{"compound": "SnS", "space_group": "C2/m", "method": "HSE06+D3", "calculated E_gap [eV]": 0.58, "observed": "SnS (orthorhombic): band gap 1.09 eV (indirect, bulk)"}
{"compound": "AgCl₄Cu", "space_group": "P2₁/c, No. 14", "method": "hybrid DFT (HSE06)", "calculated E_gap [eV]": 0.25}
{"compound": "AtCl₆Li", "space_group": "R3̄, No. 148", "method": "r2SCAN+rVV10", "calculated E_gap [eV]": 3.12}
{"compound": "AsNbO₄", "space_group": "Pnna, No. 52", "method": "PBE0@PBE", "calculated E_gap [eV]": 4.81}
{"compound": "lithium tetrachloroiodate", "space_group": "P1̄, No. 2", "method": "hybrid DFT (HSE06)", "calculated E_gap [eV]": 2.86}
{"compound": "AgF₃Fe", "space_group": "Cmmm, No. 65", "method": "r2SCAN+U", "calculated E_gap [eV]": 0.00}
{"compound": "zinc-blende CdS", "space_group": "F-43m", "system": "-1.2% biaxial strain in the (001) plane", "method": "DFT (PBEsol)", "remark": "doubtful", "calculated E_gap [eV]": 0.99, "observed": "unstrained CdS (sphalerite, F-43m): band gap 2.42 eV (298 K)"}
{"compound": "Tl2Cu3Pd2PtO8", "space_group": "C2/c", "method": "r2SCAN+rVV10", "calculated E_gap [eV]": 0.43}
{"compound": "PScSe₂Te₂", "space_group": "P6̄m2, No. 187", "method": "rSCAN", "calculated E_gap [eV]": 0.00}
{"compound": "Br₆Cs₂IrK", "space_group": "Fm3̄m, No. 225", "method": "hybrid DFT (HSE06)", "calculated E_gap [eV]": 3.01}
{"compound": "CaNdAlO4", "space_group": "I4mm", "method": "hybrid DFT (HSE06)", "remark": "4f levels left out", "calculated E_gap [eV]": 4.66}
{"compound": "Ca₁₀O₂₅V₆", "space_group": "P6̄, No. 174", "method": "hybrid DFT (HSE06)", "calculated E_gap [eV]": 3.77}
{"compound": "WNiIr2", "space_group": "Cmcm", "method": "DFT (r2SCAN)", "calculated E_gap [eV]": 0.00}
{"compound": "BaMn₂O₅Y", "space_group": "P4/mmm, No. 123", "method": "DFT (r2SCAN)", "calculated E_gap [eV]": 0.00}
{"compound": "As₃H₇O₁₈SiTa₂", "space_group": "P1, No. 1", "system": "start: HSE06", "method": "GW (G₀W₀@HSE06)", "calculated E_gap [eV]": 7.04}
{"compound": "calcium nitride fluoride", "space_group": "Fd3̄m, No. 227", "method": "hybrid DFT (HSE06)", "calculated E_gap [eV]": 3.00}
{"compound": "wurtzite SiGe", "space_group": "P63mc", "system": "+1.2% biaxial strain in the (0001) plane", "method": "hybrid DFT (HSE06)", "calculated E_gap [eV]": 0.91, "observed": "Si0.5Ge0.5 (alloy, amorphous): optical gap 1.45 eV (film, hydrogenated a-Si,Ge:H, about 50 at.% Ge, glow discharge, Tauc plot)"}
{"compound": "Cs₂F₆KLa", "space_group": "Fm3̄m, No. 225", "method": "DFT (r2SCAN)", "calculated E_gap [eV]": 6.93}
{"compound": "pyrite-type ZnSe2", "space_group": "Pa-3", "method": "r2SCANh", "calculated E_gap [eV]": 1.72}
{"compound": "Be₈F₃N₃O₂", "space_group": "P3̄m1, No. 164", "method": "r2SCAN+rVV10", "calculated E_gap [eV]": 5.61}
{"compound": "I₂SSn₂", "space_group": "C2/m, No. 12", "method": "HSEsol", "calculated E_gap [eV]": 1.88}
{"compound": "B3 aluminum phosphide", "system": "applied [001]–[110] shear of +1.5%", "method": "GW (G₀W₀@PBE)", "calculated E_gap [eV]": 2.24, "observed": "unstrained AlP (zinc blende, F-43m): band gap 2.43 eV (298 K)"}
{"compound": "InKSe₂", "space_group": "I4̄2d, No. 122", "method": "DFT (PBE)", "calculated E_gap [eV]": 1.41, "observed": "InKSe2 (C2/c): optical gap 2.71 eV (at an unstated temperature, from a Tauc plot of absorption, on a film)"}
{"compound": "sodium lanthanum oxide", "space_group": "R3̄m, No. 166", "method": "hybrid DFT (HSE06)", "calculated E_gap [eV]": 5.46}
{"compound": "lanthanum oxyselenide", "space_group": "P3̄m1, No. 164", "method": "DFT (PBEsol)", "calculated E_gap [eV]": 2.34}
{"compound": "BiLiO₇P₂", "space_group": "C2, No. 5", "method": "DD-r2SCANH with spin-orbit coupling", "calculated E_gap [eV]": 5.51}
{"compound": "calcium fluoride", "space_group": "Fm3̄m, No. 225", "system": "(001) biaxial strain, ε_∥ = -3%, ε_⊥ = 0", "method": "hybrid DFT (HSE06)", "calculated E_gap [eV]": 9.79, "observed": "unstrained CaF2 (Fm-3m): band gap 11.6 eV"}
{"compound": "LiNbF6", "space_group": "C2/m", "method": "hybrid DFT (HSE06)", "calculated E_gap [eV]": 7.46}
{"compound": "zinc-blende boron phosphide", "space_group": "F4̄3m, No. 216", "system": "P = 10 GPa", "method": "HSE06@PBE", "calculated E_gap [eV]": 1.90, "observed": "BP (F-43m) at ambient pressure: band gap 2.0 eV (298 K)"}
{"compound": "D019 SnTi₃", "space_group": "P6₃/mmc, No. 194", "method": "DFT (PBEsol)", "calculated E_gap [eV]": 0.00}
{"compound": "YPtSb", "space_group": "F-43m", "system": "at 1.5 GPa", "method": "WC", "calculated E_gap [eV]": 0.42, "observed": "YPtSb (F-43m) at ambient pressure: band gap 0.16 eV (high-temperature resistivity)"}
{"compound": "Bi₂Cs₄Hg", "space_group": "R3̄m, No. 166", "method": "r2SCAN+rVV10", "calculated E_gap [eV]": 0.73}